With r2SCAN+rVV10, we obtain for TlSBr7 (R3) a formation enthalpy of -0.22 eV per atom.
With r²SCAN, we obtain for hexagonal Na3P (P6_3/mmc) an electronic dielectric permittivity εel (r2SCAN meta-GGA) of 6.35.
Calculations on AcRuGe (P4/nmm) with r²SCAN yield a formation enthalpy of -0.66 eV per atom.
Calculations on Ga2Al4O9 (P-3c1) (temperature: 300, carriers: holes, doping: 19) with AMSET in r2SCAN with spin-orbit coupling yield a Seebeck coefficient calculated with AMSET at room temperature and a hole concentration of 10¹⁹ cm⁻³ of 515 uV/K.
With GGA-PBEsol, we obtain for GaAlN2 (Pmc21) a lowest optical phonon frequency at Γ (imaginary shown as negative) of 140.1 1/cm, a directionally averaged lattice thermal conductivity κL at room temperature of 121.1 W/m-K and a Tr(κL)/3 at room temperature with zero isotopic mass variance of 127.5 W/m-K.
With r2SCAN+rVV10, we obtain for Na3WBr6 (R-3) a formation enthalpy of -1.21 eV per atom.
Calculations on LiMnF4 (P1) with r2SCAN+U yield an atomic volume of 14.8 Å^3/atom.
With GGA-PBE, we obtain for ordered Ge0.5Si0.5O2 (Cmmm) (+3% shear, axes [010] and [100]) an ε(0) of 13.4.
With PET-MAD-S 1.6 (machine-learned potential), we obtain for HfTi3N4 (P4/mmm) an atomic volume of 10.2 Å^3/atom.
With GGA-PBE, we obtain for ZnBe2Cl6 (P-4n2) an atomic volume of 25.3 Å^3/atom.
Calculations on LaScO3 (P-6m2) with r²SCAN yield an atomic volume of 18.7 Å^3/atom. When LaScO3 (Pnma) is measured, the volume is 13.31 Å³/atom (diffraction).
With GGA-PBEsol, we obtain for 3C-SiC (F-43m) (pressure: 9 GPa) a harmonic average of the effective mass of holes over crystal directions of 0.504 m_e. As measured, SiC (3C, F-43m) at ambient pressure has a hole mass of 0.45 m_e.
Calculations on Cs3BrCl2 (P-3m1) with GGA-PBEsol yield an atomic volume of 35.3 Å^3/atom.
With r²SCAN, we obtain for chalcopyrite CuGaS2 a me* of 0.19 m_e. In the lab, CuGaS2 (I-42d) shows an electron mass of 0.13 m_e (phase-shift-difference).
With PBEsol+SOC, we obtain for Mg3InC (Pm-3m) an atomic volume of 17.7 Å^3/atom.
With GGA-PBEsol, we obtain for ordered LiAl0.75Ga0.25C (P-43m) (remark: doubtful) an ε(0) of 13.2.
With GGA-PBEsol, we obtain for RbO (P63/mmc) an elastic stiffness coefficient c33 of 26.06 GPa, an elastic stiffness coefficient c44 of 15.83 GPa, a Poisson's ratio (Hill) of 0.312, a longitudinal acoustic velocity (polycrystalline average) of 3.273 km/s, a polycrystalline shear wave velocity of 1.710 km/s and a θD^el of 208.0 K.
Calculations on Ni7O8 (P2_1/m) with r2SCAN+U yield a net spin moment of 0.00 μB/atom.
Calculations on TlInO2Cl2 (P2/c) with r2SCAN+rVV10 yield a formation enthalpy of -1.30 eV per atom.
Calculations on Rb5LiMoO6 (P-4m2) (spin-restricted) with r²SCAN yield a density ρ of 3.16 g/cm³ and a cohesive energy of 3.85 eV per atom.
Calculations on (CNCl)2(CO2) (C2/m) with r2SCAN+D4 yield a density ρ of 1.68 g/cm³ and a formation energy ΔEcp relative to the most competing phases of 310 meV atom⁻¹.
Calculations on RaHfS3 (I4/mcm) with r2SCAN+rVV10 yield a wavenumber of the lowest optical phonon at the Γ point of 40 1/cm, a maximum phonon frequency ω_max at Γ (with NAC) of 450 1/cm and a mean infrared-active phonon frequency of 86 1/cm.
Calculations on a 2D sheet of ordered GeS0.5Se0.5 (Pmc2_1) (1L) with DFT-LDA yield an energy of cleavage of 0.49 J/m2.
With PBEsol, quasi-harmonic to first order, we obtain for skutterudite NiP3 an average linear thermal expansion coefficient at room temperature (PBEsol) of 7.7 10⁻⁶/K, a mean linear CTE (300–1000 K, PBEsol) of 8.9 10⁻⁶/K, a PBEsol Grüneisen parameter γ at room temperature of 1.24 and a PBEsol thermal pressure coefficient at room temperature of 3.04 MPa/K.
Calculations on Ti2MoCN2 (I4/mmm) with GGA-PBEsol yield a lowest optical phonon frequency at Γ (imaginary shown as negative) of 161.3 1/cm.
Calculations on the (100) facet of LaNiZnSi (Cmmm) (slab thickness = 6.2 Å) with GGA-PBE yield a work function Φ of 3.72 eV.
With GGA-PBEsol, we obtain for LiMgAuSn (F-43m) an atomic volume of 18.0 Å^3/atom. When it is measured, the volume is 16.89 Å³/atom (diffraction).
With r2SCAN+rVV10, we obtain for TiTe2 (P6_3/mmc) (spin-restricted) a formation enthalpy of -0.73 eV per atom. Experiment gives TiTe2 (P-3m1) a formation enthalpy of -50.9 kcal/mol.
With BLYP, we obtain for rhombohedral perovskite LaAlO3 a harmonic average of the effective mass of holes over crystal directions of 1.671 m_e.
With GLLB-SC, we obtain for ordered SrHf0.5Zr0.5N2 (C2/m) (+4.5% axial strain in the [100] direction) a theoretical electronic band gap of 1.59 eV.
Calculations on LiF3 (R-3c) with r²SCAN yield a theoretical minimum direct band gap of 0.94 eV.
With HSE06@PBE, we obtain for rutile-type ZnF2 a theoretical electronic band gap of 6.08 eV. Experiment gives it a band gap of 7.0 eV.